Simulation summary

[DFT (r2SCAN)] CoRhGa2 (P4/mmm): enthalpy of formation = -0.5 eV/atom
[DFT (LDA)] MgBeZnTe3 (P3m1) (remark: doubtful: it includes the strain energy of another functional's geometry): enthalpy of formation = -0.5 eV/atom
[DFT (r2SCAN)] Lu5Ge3 (P63/mcm): enthalpy of formation = -0.9 eV/atom [experiment: formation enthalpy -744.8 kJ/mol (298.15 K)]
[DFT (r2SCAN)] ScZr2Co (P4mm): enthalpy of formation = -0.1 eV/atom
[r2SCAN+rVV10] BaYAgTe2Se (C2/m): enthalpy of formation = -1.6 eV/atom
[DFT (r2SCAN)] CaCu2In (Pnma): enthalpy of formation = -0.2 eV/atom
[DFT (r2SCAN)] SrCuPuS3 (Cmcm): enthalpy of formation = -1.8 eV/atom
[DFT (PBEsol)] NiCu5 (R32): enthalpy of formation = 0.0 eV/atom
[r2SCAN+D4] AgC6O2N2H5S (P21/c): enthalpy of formation = -0.2 eV/atom
[r2SCAN+rVV10] RbK2AlSb2 (Ibam): enthalpy of formation = -0.5 eV/atom
[DFT (r2SCAN)] Sc2HfInC (P4/mmm): enthalpy of formation = -0.8 eV/atom
[DFT (r2SCAN)] SrIn2ZrN4 (P3m1): enthalpy of formation = -0.8 eV/atom
[hybrid DFT (HSE06)] AcAgOSe (P4/nmm): enthalpy of formation = -2.1 eV/atom
[SevenNet-0 (machine-learned potential)] Sr2Mg3O5 (Immm): enthalpy of formation = -2.6 eV/atom
[r2SCAN+rVV10] ordered In0.8Ga0.2N (I-4): enthalpy of formation = -0.2 eV/atom
[vdW-DF-C09] Ti4GeSiC2 (P-6m2) (remark: doubtful: it includes the strain energy of another functional's geometry): enthalpy of formation = -0.9 eV/atom
[r2SCAN+U] Rb2FeCl2F2 (C2/m): enthalpy of formation = -2.3 eV/atom
[DFT (r2SCAN)] SrNiIn4 (Cmcm): enthalpy of formation = -0.4 eV/atom
[DFT (PBEsol)] CaHfN2 (R-3m): enthalpy of formation = -1.0 eV/atom
[r2SCAN+rVV10] CsAcMgTe3 (P21/m): enthalpy of formation = -1.5 eV/atom
[MACE-MPA-0 (machine-learned potential)] Zr4AlCN4 (Imm2): enthalpy of formation = -1.3 eV/atom
[r2SCAN+rVV10] La6RhSe3S2 (C2/m): enthalpy of formation = -2.1 eV/atom
[r2SCAN+rVV10] CaPb2Sn3Te6 (C2/m): enthalpy of formation = -0.6 eV/atom
[r2SCAN+rVV10] C22H24CoN4O8 (P-1): enthalpy of formation = -0.4 eV/atom
[DFT (r2SCAN)] ScZr2Co3 (P4/mmm): enthalpy of formation = -0.3 eV/atom
[vdW-DF3-opt2] MgAl2SbAsSe4 (P3m1): enthalpy of formation = -0.7 eV/atom
[MS1] Cd2SnPbP4 (I-4): enthalpy of formation = 0.0 eV/atom
[r2SCANh] Ba3Ho2P4S16 (Pbcn): enthalpy of formation = -1.4 eV/atom
[DFT (r2SCAN)] Tl2AgAl3F12 (R-3m): enthalpy of formation = -3.2 eV/atom
[r2SCAN+rVV10] Al2Te2IBr (Cm): enthalpy of formation = -0.7 eV/atom
[DFT (r2SCAN)] ScAgAuGa (F-43m): enthalpy of formation = -0.5 eV/atom
[r2SCAN+rVV10] KPdNpTe3 (P21/m): enthalpy of formation = -1.0 eV/atom